{"compound": "RbCl(100) [Fm-3m] on a GaF3(10-14) [R-3c] substrate", "method": "r²SCAN+rVV10 with HSE06 band edges", "valence band offset E_v(RbCl) − E_v(GaF3) [eV]": 2.73, "conduction band offset E_c(RbCl) − E_c(GaF3) [eV]": 1.26}
{"compound": "ScNa2O6Br", "space_group": "R-3", "method": "MACE-MPA-0 (machine-learned potential)", "lowest zone-center optical phonon frequency (negative if imaginary) [cm^-1]": 56.61}
{"compound": "Hf2TaW3 intermetallic", "space_group": "P-3m1", "method": "r²SCAN", "incompressibility [GPa]": 204}
{"compound": "AgBiO3", "space_group": "R-3", "system": "electrons", "method": "r²SCAN + SOC", "remark": "The undoped crystal's own electrons and holes change the coefficient by 10 μV/K or more up to 10²⁰ per cm³ at 300 K, up to 10²⁰ at 600 K and up to 10²⁰ at 900 K, and the second set's often at heavier doping and lower temperature too. Those values hang on the overlap, and on giving electrons and holes the same relaxation time. r2SCAN can close a real gap. HSE06 gives these bands no gap", "maximum PF/τ at 300 K [×10¹⁰ W/(m K² s)]": 2.5, "maximum PF/τ at 600 K [×10¹⁰ W/(m K² s)]": 5.6, "maximum PF/τ at 900 K [×10¹⁰ W/(m K² s)]": 8.9}
{"compound": "Rh5Ga3", "space_group": "Cmmm", "method": "r²SCAN", "Rh 4d partial density of states at the Fermi level per eV per Rh atom": 0.74, "Ga 4s partial density of states at the Fermi level per eV per Ga atom": 0.047, "Ga 4p partial density of states at the Fermi level per eV per Ga atom": 0.13}
{"compound": "Pd3As (palladium arsenide)", "space_group": "I-4", "system": "(101) face, Pd termination above Pd and PdAs", "method": "r²SCAN", "work function φ [eV]": 4.67}
{"compound": "MgB2(10-11) [P6/mmm] on top of AuSn(0001) [P63/mmc]", "method": "r²SCAN+rVV10", "d_min (film–substrate) [Å]": 2.17}
{"compound": "KNH2SeO3", "space_group": "P21/c", "method": "r²SCAN+rVV10 shifted to the HSE06 gap", "photon energy hν at the 1 per micron onset of direct absorption [eV]": 6.33, "theoretical absorption threshold measured from the band-gap energy [eV]": 0.41, "photon energy hν at the 10 per micron onset of direct absorption [eV]": 6.99, "optical absorption coefficient for vertical transitions at a wavelength of 589 nm [per μm]": 0.00, "ideal solar cell efficiency η (thickness L = 0.5 μm, direct absorption) [%]": 0.0}
{"compound": "C8H16F4O2Te", "space_group": "P-1", "method": "r²SCAN+rVV10", "E_f [eV/atom]": -0.59}
{"compound": "Ba2ScV3O11", "space_group": "P21/c", "method": "r²SCAN", "scandium electric field gradient (V_zz) [×10²¹ V/m²]": -5.10, "asymmetry parameter η of the Sc EFG tensor": 0.94, "modulus of the scandium nuclear quadrupole coupling e²Qq/h [MHz]": 27.1, "highest zero-field quadrupole resonance frequency of the Sc nuclei [MHz]": 5.26}
{"compound": "RaTe2 (radium telluride)", "space_group": "C2/c", "method": "r²SCAN+rVV10", "electron mass parallel to the a-axis [m_0]": 0.072, "electron effective mass along the b axis [m_0]": 0.29, "effective mass of electrons along the ab-plane normal [m_0]": 5.0}
{"compound": "TaO2 (tantalum oxide)", "space_group": "Pbca", "system": "positive charge carriers (holes)", "method": "r²SCAN + SOC", "remark": "The undoped crystal's own electrons and holes change the coefficient by 10 μV/K or more up to 10²¹ per cm³ at 300 K, up to 10²¹ at 600 K and up to 10²¹ at 900 K, and the second set's often at heavier doping and lower temperature too. Those values, of which some even have their sign reversed, hang on the overlap, and on giving electrons and holes the same relaxation time. r2SCAN can close a real gap", "maximum PF/τ at 300 K [×10¹⁰ W/(m K² s)]": 21, "maximum PF/τ at 600 K [×10¹⁰ W/(m K² s)]": 20, "maximum PF/τ at 900 K [×10¹⁰ W/(m K² s)]": 8.0}
{"compound": "Sr2TiTaO6 (strontium titanium tantalum oxide)", "space_group": "P-1", "method": "r²SCAN+U", "largest sphere-integrated spin magnetic moment [μB]": 0.64}
{"compound": "LiMnF4 (lithium manganese fluoride)", "space_group": "I41md", "method": "r²SCAN+U", "volume per atom [Å³ per atom]": 11.1}
{"compound": "Sr2GaAlSe5 (strontium gallium aluminum selenide)", "space_group": "Cmc21", "system": "substitutional nitrogen impurity at the selenium site, Wyckoff position 4a at (0, 0.31, 0.29), chemical potentials most favourable to the defect", "method": "r²SCAN+rVV10 with HSE06 band edges", "energy of defect formation with the Fermi level at the gap centre [eV]": 2.62}
{"compound": "InOF", "space_group": "P21/c", "method": "r²SCAN", "volume per atom [Å³ per atom]": 12.6, "measured": "InOF (Fddd): volume 12.48 Å³/atom (diffraction)"}
{"compound": "Tl2InAlTe4 (thallium indium aluminum telluride)", "space_group": "C2", "method": "r²SCAN+rVV10", "volume per atom [Å³ per atom]": 35.4}
{"compound": "MgGeAs2(001) [I-42d] on a CuAlTe2(001) [I-42d] substrate, coincidence cell 2", "method": "r²SCAN+rVV10 with HSE06 band edges", "remark": "not checked against measurements", "valence band offset E_v(MgGeAs2) − E_v(CuAlTe2) [eV]": -0.40, "conduction band offset E_c(MgGeAs2) − E_c(CuAlTe2) [eV]": -0.99}
{"compound": "TaNbC", "space_group": "Fmmm", "method": "MS1", "E_f [eV/atom]": -0.12}
{"compound": "PdIn5S8 (palladium indium sulfide)", "space_group": "F-43m", "method": "r²SCAN", "magnetization [T]": 0.037, "spin polarization at E_F [%]": -99}
{"compound": "LaGeH", "space_group": "Pnma", "system": "(011) surface", "method": "r²SCAN", "work function φ [eV]": 3.97}
{"compound": "SrMg3Ni intermetallic", "space_group": "Pm-3m", "method": "r²SCAN", "reflectivity for light of wavelength 450 nm [%]": 64, "reflectivity for light of wavelength 550 nm [%]": 59, "reflectivity for light of wavelength 633 nm [%]": 55, "reflectivity for light of wavelength 650 nm [%]": 53}
{"compound": "SrIrBN", "space_group": "P4/nmm", "system": "P substituting for N, 1 in 8", "method": "mBEEF", "remark": "doubtful: it includes the strain energy of another functional's geometry", "energy of substitution [eV]": 2.19}
{"compound": "CuAl(10-1) [C2/m] on top of Y2SiO5(11-1) [C2/c]", "method": "r²SCAN+rVV10", "d_min (film–substrate) [Å]": 1.83, "interfacial dipole shift [eV]": 2.50}
{"compound": "YAl2N3", "space_group": "Cmc21", "method": "r²SCAN", "remark": "without LO-TO splitting", "highest optical phonon frequency at Γ [cm^-1]": 757}
{"compound": "Ba6Fe8S15 (barium iron sulfide)", "space_group": "I4/m", "system": "(100) face, S termination above half a layer of Ba, 2 S and 2 Fe", "method": "r²SCAN", "surface energy γ [J/m2]": 0.46}
{"compound": "Sc11Fe4In9 intermetallic", "space_group": "Cmmm", "method": "r²SCAN", "mean Bader effective charge Q_B of Sc [e]": 1.38, "mean Bader effective charge Q_B of Fe [e]": -1.28, "mean Bader effective charge Q_B of In [e]": -1.12}
{"compound": "La0.1818Hf0.1818O0.6364 glass", "system": "substitutional carbon impurity at the oxygen site, ⟨…⟩ over sites", "method": "HSE06", "remark": "this method failed its lab check; a learned potential made the glass", "(2+/+) level relative to the valence band maximum [eV]": 2.89, "(2+/+) level's depth below the conduction band minimum [eV]": 2.44, "(+/0) level relative to the valence band maximum [eV]": 3.39, "(+/0) level's depth below the conduction band minimum [eV]": 1.95, "(0/−) level relative to the valence band maximum [eV]": 3.61, "(0/−) level's depth below the conduction band minimum [eV]": 1.72}
{"compound": "Y2Ni2SiC", "space_group": "Immm", "method": "r²SCAN", "volume per atom [Å³ per atom]": 16.6}
{"compound": "MoNbSeTe3", "space_group": "P3m1", "system": "under biaxial strain of +3% in the (0001) plane", "method": "rVV10", "lowest zone-center optical phonon frequency (negative if imaginary) [cm^-1]": 20.18}
{"compound": "BaInSn intermetallic", "space_group": "P63/mmc", "method": "r²SCAN", "remark": "metallic, and in good metals electrons carry most of the heat", "bulk-to-shear modulus ratio": 1.58, "P-wave velocity V_P [km s⁻¹]": 3.29, "transverse speed of sound [km s⁻¹]": 1.93, "mean acoustic wave velocity [km s⁻¹]": 2.14, "Θ_D [K]": 195, "κ_ph,min [W/m·K]": 0.37}
{"compound": "AlInCu2SeS3", "space_group": "P1", "method": "PBEsol", "lowest zone-center optical phonon frequency (negative if imaginary) [cm^-1]": 67.55}